[r2SCAN+rVV10] CdGeP2 chalcopyrite: magnetic moment per atom = 0.00 μB/atom
[PBE+U] LuMnO3 (space group P63cm, hexagonal): lattice parameter a = 6.113 Å, c = 11.477 Å; vs measured: a = 6.046, c = 11.407 Å (diffraction)
[r2SCAN+U] NaUO3 (space group Pnma): electric field gradient Vzz at Na = -0.72 ×10²¹ V/m², asymmetry parameter of the electric field gradient at Na = 0.27, size of the Na NMR quadrupolar coupling CQ = 1.81 MHz, frequency of the uppermost Na NQR line = 0.918 MHz
[r2SCAN meta-GGA] Ba2MgAg4Ga3 (space group P-4m2, tetragonal): R(450 nm) = 56 %, R(550 nm) = 65 %, R(633 nm) = 67 %, R(650 nm) = 67 %
[r2SCAN+rVV10] La4SnBiN (space group Cmcm, orthorhombic): electric field gradient Vzz at N = 2.71 ×10²¹ V/m², asymmetry parameter of the electric field gradient at N = 0.08, size of the N NMR quadrupolar coupling CQ = 1.34 MHz, frequency of the uppermost N NQR line = 1.03 MHz
[r2SCAN meta-GGA] KBaGaF6 (space group P312, trigonal): per-atom electron population of the occupied Ga(4p) states = 0.5, VBM-referenced center of mass of the occupied Ga 4p partial DOS = -2.41 eV, per-atom electron population of the occupied F(2p) states = 5.7, VBM-referenced center of mass of the occupied F 2p partial DOS = -0.99 eV
[r2SCAN meta-GGA] Hf2ZrNiPt2Al3 (space group Amm2, orthorhombic): electric field gradient Vzz at Zr = 5.12 ×10²¹ V/m², asymmetry parameter of the electric field gradient at Zr = 0.50
[r2SCAN+rVV10] amorphous In8Ga5Te87 (remark: a learned potential made the glass; this method failed its lab check; its conductivities tend to be low): κAF(100 K) = 0.125 W/(m K), κAF(150 K) = 0.129 W/(m K), κAF(200 K) = 0.131 W/(m K), κAF(250 K) = 0.132 W/(m K), κAF(400 K) = 0.132 W/(m K), κAF(500 K) = 0.133 W/(m K)
[r2SCAN meta-GGA] SrAu3 (space group Pmmm, orthorhombic): unscreened Drude plasma frequency ħω_p = 5.40 eV, smallest principal Drude plasma energy ħω_p = 3.66 eV, ħω of the lowest plasmon = 8.22 eV, Q_LSP (−ε′/ε″) at 633 nm = 0.48, solar energy absorption of an opaque layer = 46 %, visible light transmission (VLT) through a 10 nm film = 38 %
[r2SCAN meta-GGA] Y5Sc4Mg (space group P2/m): magnetic moment per atom = 0.53 μB/atom
[r2SCAN+SOC] TiSnGeO6 (space group P-31c, trigonal), n-type carriers: thermoelectric power (TEP) at 900 K with doping of 1e+18 per cubic centimetre = -713 uV/K, thermoelectric power (TEP) at 900 K with doping of 1e+19 per cubic centimetre = -515 uV/K, thermoelectric power (TEP) at 900 K with doping of 1e+20 per cubic centimetre = -320 uV/K, thermoelectric power (TEP) at 900 K with doping of 1e+21 per cubic centimetre = -144 uV/K
[r2SCAN meta-GGA] Ca2Ga7Ge (space group P-4m2, tetragonal): distance between nearest gallium atoms = 2.44 Å, nearest-neighbour Ga–Ge distance = 2.60 Å, nearest-neighbour Ca–Ga distance = 3.34 Å